Simulation summary

DFT (r2SCAN) gives TmNiSb (F-43m, cubic) a B_0 of 104 GPa. Experiment gives BaMoO4 (I41/a) a bulk modulus of 56 GPa (scheelite, high-pressure synchrotron powder X-ray diffraction). DFT (r2SCAN) predicts that tetragonal barium molybdate has a B_0 of 63 GPa. hybrid DFT (HSE06) predicts that a (31-42)-oriented CoSc7Cl12 surface (R-3, rhombohedral) (Sc termination above CoSc5Cl12, from the bulk band edges) has an E_vac − E_VBM of 3.7 eV. DFT (r2SCAN) gives AgPtAsO6 (P-31c, trigonal) a second-order elastic constant C11 of 296 GPa, a second-order elastic constant C12 of 144 GPa, a second-order elastic constant C13 of 64.0 GPa, a second-order elastic constant C33 of 120 GPa, a second-order elastic constant C44 of 14.9 GPa and a second-order elastic constant C15 of -17.4 GPa. DD-RSH-CAM gives niobium replacing silicon in sinoite (disilicon dinitride oxide) a zero-phonon line (ZPL) for electron capture at q = +1 of 4.29 eV, a reorganisation energy λ for electron capture by a centre of charge +1 of 0.96 eV, an average phonon energy ⟨ħω⟩ for electron trapping at a defect of charge +1 of 115 meV, a lower limit of the Huang-Rhys parameter for electron capture at q = +1 of 8.3, a classical NMP barrier (e⁻ capture, initial charge state +1) of 2.87 eV and a peak emission energy E_em for electron capture at charge +1 (if radiative) of 3.32 eV. DFT (r2SCAN) predicts that lutetium titanate (C2/m, monoclinic) has a gravimetric heat capacity at constant volume (298 K) of 0.373 J/(g K). DFT (r2SCAN) predicts that a neutral missing oxygen atom in M-type yttrium tantalate (site 8f at 0.24 0.47 0.21, O-rich) has a defect formation enthalpy ΔH_f of 6.4 eV. hybrid DFT (HSE06) gives interstitial Ca in Ca2B6O11 (P21/c) a (2+/+) CTL above the VBM of 5.01 eV, a (2+/+) CTL below the CBM of 2.51 eV, a (+/0) CTL above the VBM of 5.58 eV and a (+/0) CTL below the CBM of 1.95 eV. r2SCAN+U gives NaCeMnWO6 (R3m) an energy above the hull (EAH) of 98 meV per atom and a ρ of 6.40 g cm⁻³. r2SCAN+rVV10 predicts that CsNdHgSe3 (Cmcm, orthorhombic) has a gravimetric heat capacity at constant volume (298 K) of 0.204 J/(g K). DFT (r2SCAN) predicts that K7(P6O18)(NO3)·H2O (P1) has a shear modulus of 14.4 GPa, a Young's modulus (Y) of 37.0 GPa, a lateral contraction ratio ν of 0.28, a ρ of 2.47 g cm⁻³, a bulk modulus −V(∂P/∂V) of 28.0 GPa and an elastic anisotropy index Aᵁ of 0.34. DFT (r2SCAN) gives the (010) face of sodium tetrahydroxozincate(II) (P21/c, monoclinic) (H termination above O, OH2, Na and OH) an outward relaxation of surface H atoms relative to the slab center of 0.03 Å. DFT (r2SCAN) predicts that silicon hexaboride (R-3m, rhombohedral) has a Si 3p partial density of states at the Fermi level per eV per Si atom of 0.52 and a B 2p partial density of states at the Fermi level per eV per B atom of 0.16. DFT (r2SCAN) predicts that TbPdGa (Pnma, orthorhombic) has a superconducting transition temperature for μ* = 0.10 without 4f moments of 1.8 K and a superconducting transition temperature for μ* = 0.16 without 4f moments of 0.70 K. vdW-DF-cx predicts that a (11-20)-oriented La2Zr3Zn2 surface (R3m, rhombohedral) (12.7 Å film) has an electron work function of 2.6 eV. DFT (r2SCAN) gives Sc6Ir5Cu (Cmmm, orthorhombic) an absorptive part of the interband relative permittivity at 0.5 eV of 89, an absorptive part of the interband relative permittivity at 0.75 eV of 76, an absorptive part of the interband relative permittivity at 1 eV of 54, an absorptive part of the interband relative permittivity at 1.25 eV of 34, an absorptive part of the interband relative permittivity at 1.5 eV of 21 and an absorptive part of the interband relative permittivity at 2 eV of 12.